Simulation summary

| crystal | space group | case | functional | remark | result | expt. |
|---|---|---|---|---|---|---|
| RuSF | P3m1 | - | PBEsol+DMFT | - | Sommerfeld coefficient 10.950 mJ/(mol K²) | - |
| Ti2TaPt9 | P4/mmm | - | r2SCAN | - | E_above_hull 54 meV per atom; atomisation energy per atom 6.52 eV atom⁻¹; electronic density of states at the Fermi level N(E_F) 0.61 per eV per atom; unrenormalised electronic heat capacity coefficient 17.2 mJ/(mol K²); mass density 18.41 g/cm³; ΔH_f (incl. SOC) -0.799 eV atom⁻¹ | - |
| LiCaSnN | I4mm | - | r2SCAN | - | E_above_hull 0.0 meV per atom; atomisation energy per atom 3.60 eV atom⁻¹; electronic density of states at the Fermi level N(E_F) 0.22 per eV per atom; unrenormalised electronic heat capacity coefficient 2.08 mJ/(mol K²); mass density 4.28 g/cm³; ΔH_f (incl. SOC) -0.674 eV atom⁻¹ | - |
| Tb11CdAuGe11O42 | P-3m1 | element: Ge | r2SCAN, harmonic | - | upper-to-lower edge frequency ratio of the lowest phonon band gap (r2SCAN, 1 if no gap) 1; r2SCAN zero-point vibrational energy 69.6 meV per atom; r2SCAN vibrational entropy at 298 K 1214 J/(mol K); centroid of the Ge-projected phonon DOS calculated with r2SCAN 273 1/cm; Ge-sublattice mean force constant at the r2SCAN level 377 N/m; r2SCAN rms vibrational amplitude of Ge per Cartesian direction at 0 K 0.0321 Å | - |
| Ag2CuInS4 | I-42m | +1.6% biaxial strain in the (001) plane | PBEsol+DMFT | - | Sommerfeld coefficient 17.512 mJ/(mol K²) | - |
| CuInO(AsO4) | Pnma | - | PET-OMat, harmonic, at constant volume, on a structure that the potential relaxed and DFT didn't | - | MLIP harmonic C_V(298 K) 154.4 J/(mol K) | - |
| Na2ReO3 | P6_3/mcm | - | r2SCAN | - | C_V at 50 K 21.6 J/(mol K); C_V at 100 K 60.6 J/(mol K); C_V at 200 K 102.6 J/(mol K); C_V at 298 K 120.6 J/(mol K); C_V at 600 K 139.8 J/(mol K); C_V at 1000 K 145.8 J/(mol K) | - |
| Sn3SiO8 | Cmmm | - | r2SCAN | - | lowest optical-branch frequency at the BZ center (negative for an imaginary mode) 133.7 1/cm; orientation-averaged linear thermal expansion coefficient α_L(300 K) 3.706 ppm/K; mode-averaged Grüneisen parameter at room temperature 0.943; isobaric heat capacity at room temperature 210.8 J/(mol K); 298.15 K entropy 181.7 J/(mol K) | - |
| aluminum diboride (AlB2) | P6/mmm | - | r2SCAN | - | orientation-averaged linear thermal expansion coefficient α_L(300 K) 9.443 ppm/K; mode-averaged Grüneisen parameter at room temperature 1.711; isobaric heat capacity at room temperature 48.03 J/(mol K); 298.15 K entropy 35.79 J/(mol K) | heat capacity = 43.64 J/(mol K) (AlB2 type), standard entropy = 34.73 J/(mol K) (298.15 K) |
| YAgAu2 | Pmmn | - | r2SCAN | - | E_above_hull 39 meV per atom; atomisation energy per atom 4.11 eV atom⁻¹; electronic density of states at the Fermi level N(E_F) 0.40 per eV per atom; unrenormalised electronic heat capacity coefficient 3.76 mJ/(mol K²); mass density 12.26 g/cm³; ΔH_f (incl. SOC) -0.652 eV atom⁻¹ | - |
| zinc-blende magnesium telluride (MgTe) | - | - | r2SCAN, quasi-harmonic to first order, at constant pressure, with the electrons' part, if any | - | constant-pressure heat capacity C_p at room temperature computed with the r2SCAN functional 47.0 J/(mol K) | - |
| RhAg5 | P4/mmm | - | PBEsol+DMFT | - | Sommerfeld coefficient 15.960 mJ/(mol K²) | - |
| sodium gallium hydride (NaGaH4) | Cmcm | - | r2SCAN | - | S_vib(50 K) 15.6 J/(mol K); S_vib(100 K) 42.0 J/(mol K); S_vib(200 K) 82.2 J/(mol K); S_vib(298 K) 112.8 J/(mol K); S_vib(600 K) 181.2 J/(mol K); S_vib(1000 K) 243.6 J/(mol K) | - |
| NiCuSn4 | P4/mmm | - | PBEsol+DMFT | - | Sommerfeld coefficient 4.722 mJ/(mol K²) | - |
| WPd2 | I4/mmm | - | r2SCAN | - | E_above_hull 56 meV per atom; atomisation energy per atom 5.41 eV atom⁻¹; electronic density of states at the Fermi level N(E_F) 0.74 per eV per atom; unrenormalised electronic heat capacity coefficient 5.22 mJ/(mol K²); mass density 14.61 g/cm³; ΔH_f (incl. SOC) -0.013 eV atom⁻¹ | - |
| BaLaPt4Ge4 | Pm | - | r2SCAN | - | E_above_hull 31 meV per atom; atomisation energy per atom 5.34 eV atom⁻¹; electronic density of states at the Fermi level N(E_F) 0.48 per eV per atom; unrenormalised electronic heat capacity coefficient 11.4 mJ/(mol K²); mass density 11.05 g/cm³; ΔH_f (incl. SOC) -0.898 eV atom⁻¹ | - |
| MgZn3Se4 | I-42m | - | r2SCAN, harmonic, at constant volume | - | r2SCAN harmonic phonon heat capacity at 298 K 188.0 J/(mol K) | - |
| BaY4Ge3Si2O17 | P-1 | - | first-order quasi-harmonic phonons in HSE06 (with r2SCAN's k-mesh correction) | - | K_R (300 K, HSE06) 102.7 GPa; average linear CTE (300–1000 K, HSE06) 4.9 ppm/K; average linear thermal expansion coefficient at room temperature (HSE06) 3.7 ppm/K; HSE06 Grüneisen parameter γ at room temperature 0.54; C_p(300 K) from HSE06 491 J/(mol K); HSE06 thermal pressure coefficient at room temperature 1.15 MPa/K | - |
| magnesium aluminate spinel (MgAl2O4) | - | - | r2SCAN | - | S_vib(50 K) 1.4 J/(mol K); S_vib(100 K) 8.4 J/(mol K); S_vib(200 K) 40.6 J/(mol K); S_vib(298 K) 79.1 J/(mol K); S_vib(600 K) 175.7 J/(mol K); S_vib(1000 K) 258.3 J/(mol K) | standard entropy = 80.57 J/(mol K) (spinel, powder, 298 K, low-temperature calorimetry) |
| cadmium sulfide (CdS) | P6_3mc | - | r2SCAN+rVV10 | - | C_V at 50 K 17.6 J/(mol K); C_V at 100 K 30.0 J/(mol K); C_V at 200 K 42.4 J/(mol K); C_V at 298 K 46.2 J/(mol K); C_V at 600 K 49.0 J/(mol K); C_V at 1000 K 49.6 J/(mol K) | CdS (wurtzite, P63mc): heat capacity = 47.3 J/(mol K) (300 K) |
| MgFeRh2 | Fm-3m | - | r2SCAN | - | E_above_hull 14 meV per atom; atomisation energy per atom 4.71 eV atom⁻¹; electronic density of states at the Fermi level N(E_F) 0.44 per eV per atom; unrenormalised electronic heat capacity coefficient 4.16 mJ/(mol K²); mass density 8.56 g/cm³ | - |
| WHfMo2S8 | P-6m2 | - | PBEsol+DMFT | - | Sommerfeld coefficient 2.16 mJ/(mol K²) | - |
| amorphous Sb15Ge9S44Te32 | - | - | r2SCAN+rVV10 | a learned potential made the glass | vibrational entropy at 300 K 4.82 k_B per atom; zero-point energy (ZPE) 29.9 meV per atom | - |
| Ga2S2Te | I4_1md | - | r2SCAN | - | orientation-averaged linear thermal expansion coefficient α_L(300 K) 8.747 ppm/K; mode-averaged Grüneisen parameter at room temperature 0.556; isobaric heat capacity at room temperature 114.15 J/(mol K); 298.15 K entropy 165.50 J/(mol K) | - |
| Ba3CoN3 | P63/m | - | r2SCAN | - | E_above_hull 0.0 meV per atom; atomisation energy per atom 4.22 eV atom⁻¹; electronic density of states at the Fermi level N(E_F) 0.15 per eV per atom; unrenormalised electronic heat capacity coefficient 2.52 mJ/(mol K²); mass density 5.34 g/cm³ | - |
| ThCu5Sn | Pnma | - | r2SCAN | - | E_above_hull 3 meV per atom; atomisation energy per atom 4.33 eV atom⁻¹; electronic density of states at the Fermi level N(E_F) 0.29 per eV per atom; unrenormalised electronic heat capacity coefficient 4.83 mJ/(mol K²); mass density 10.01 g/cm³; ΔH_f (incl. SOC) -0.238 eV atom⁻¹ | - |
| SrRh2H7 | Cmmm | - | r2SCAN | - | E_above_hull 14 meV per atom; atomisation energy per atom 3.27 eV atom⁻¹; electronic density of states at the Fermi level N(E_F) 0.07 per eV per atom; unrenormalised electronic heat capacity coefficient 1.8 mJ/(mol K²); mass density 5.66 g/cm³ | - |
| Sr2Pt3Zn4Al | P-4m2 | - | r2SCAN | - | E_above_hull 84 meV per atom; atomisation energy per atom 3.67 eV atom⁻¹; electronic density of states at the Fermi level N(E_F) 0.40 per eV per atom; unrenormalised electronic heat capacity coefficient 9.3 mJ/(mol K²); mass density 8.91 g/cm³; ΔH_f (incl. SOC) -0.632 eV atom⁻¹ | - |
| trinickel silicide (Ni3Si) | Fm-3m | on the lattice of Mn3Si | PBEsol+DMFT | - | Sommerfeld coefficient 8.116 mJ/(mol K²) | - |
| Y2CoNiAl4 | Amm2 | - | r2SCAN | - | E_above_hull 6 meV per atom; atomisation energy per atom 4.59 eV atom⁻¹; electronic density of states at the Fermi level N(E_F) 0.61 per eV per atom; unrenormalised electronic heat capacity coefficient 11.44 mJ/(mol K²); mass density 4.73 g/cm³ | - |
| Zr3Rh2Ag | P4/mmm | - | r2SCAN | - | E_above_hull 97 meV per atom; atomisation energy per atom 5.66 eV atom⁻¹; electronic density of states at the Fermi level N(E_F) 0.86 per eV per atom; unrenormalised electronic heat capacity coefficient 12.12 mJ/(mol K²); mass density 8.79 g/cm³ | - |
| NiAl2Si | Pnma | - | r2SCAN | - | E_above_hull 113 meV per atom; atomisation energy per atom 4.42 eV atom⁻¹; electronic density of states at the Fermi level N(E_F) 0.23 per eV per atom; unrenormalised electronic heat capacity coefficient 2.16 mJ/(mol K²); mass density 4.21 g/cm³ | - |